orthorhombic ScPtZn4 [Pmma]
functional: r2SCAN
Drude plasma frequency: 4.72 eV
RMS Fermi velocity: 6.01 ×10⁵ m/s
ρ0 × λ: 14.1 ×10⁻¹⁶ Ω m²
ħω_p,min: 4.20 eV
largest principal plasma frequency: 5.13 eV
resistivity scaling figure of merit ρλ for the best axis: 11.7 ×10⁻¹⁶ Ω m²

cubic Be3HgS4 [P-43m]
functional: LDA
remark: without LO-TO splitting
highest optical phonon frequency at Γ: 567 1/cm

cubic TaN [Pm-3m]
functional: PBEsol
atomic volume: 12 Å3/atom
experiment: TaN (P6/mmm): volume = 11.28 Å³/atom (diffraction)

orthorhombic SnMo2O6 [Pbcn]
functional: r2SCAN+U+rVV10
heat of formation: -2.0 eV atom⁻¹